When Zn3As2 (Zn3P2 type, P42/nmc, 40 atoms per cell) is measured, the cell volume is 814 Å³.
When TmPt2 (Fd-3m, 24 atoms per cell, diffraction) is measured, the cell volume is 431 Å³.
When Tc (hcp, P63/mmc, 2 atoms per cell, 298 K) is measured, the cell volume is 28 Å³.
When Mg(OH)2 (CdI2 type (C6), P-3m1, Z = 1) is measured, the cell volume is 40 Å³.
Researchers measured C8H4F2IN2 (P-1, 34 atoms per cell, 100 K, diffraction) and found that its cell volume is 456 Å³.
Researchers measured CuH6BrN2 (C2/c, 40 atoms per cell, 100 K, diffraction) and found that its cell volume is 452 Å³.
When CdTe (P63mc, Z = 2) is measured, the cell volume is 135 Å³.
When Li6PO5Br (F-43m, Z = 4, X-ray diffraction) is measured, the cell volume is 571 Å³.